Simulation summary

Crystal; Space group; Case; Functional; Result; lab value
orthorhombic La2Sn5; Cmmm, orthorhombic; -; r2SCAN; average volume per atom 28.5 Å³/atom; volume = 27.70 Å³/atom (293 K, diffraction)
monoclinic YBS3; P21/c, monoclinic; T = 600 K; r2SCAN; "frequency ω at which the normalized cumulative κL reaches 50% 50 1/cm; frequency ω at which the normalized cumulative κL reaches 90% 133 1/cm"; -